Researchers measured CsCd13 (D2_3, Fm-3c, 112 atoms per cell) and found that its volume of the conventional unit cell is 2680 Å³.
When TiFe2 (C14, P63/mmc, Z = 4) is measured, the volume of the conventional unit cell is 153.7 Å³.
Researchers measured K2SiF6 (hexagonal, P63mc, Z = 2) and found that its volume of the conventional unit cell is 257.3 Å³.
When TiB2 (hexagonal, P6/mmm, Z = 1) is measured, the volume of the conventional unit cell is 25.72 Å³.
When NaMg4V3O12 (I-42d, Z = 4, diffraction) is measured, the volume of the conventional unit cell is 915.8 Å³.
Researchers measured AgC5O4N2H6Cl (P-1, 38 atoms per cell, 113 K, diffraction) and found that its volume of the conventional unit cell is 424.4 Å³.
When In (In type, tI2, I4/mmm, 2 atoms per cell, 298 K) is measured, the volume of the conventional unit cell is 52.35 Å³.
Researchers measured C10H18MnN4O10 (C2/m, 86 atoms per cell, 100 K, diffraction) and found that its volume of the conventional unit cell is 800.5 Å³.
Researchers measured MoB (B_g (MoB type), I41/amd, Z = 8) and found that its volume of the conventional unit cell is 163.2 Å³.
Researchers measured PrCo9Si4 (tetragonal derivative of NaZn13 type, I4/mcm, Z = 4, x-ray diffraction) and found that its volume of the conventional unit cell is 698.5 Å³.
Researchers measured Y (hcp, P63/mmc, 2 atoms per cell) and found that its volume of the conventional unit cell is 66.06 Å³.
When HgH4C3NCl2 (P-1, Z = 2, 100 K, diffraction) is measured, the volume of the conventional unit cell is 307 Å³.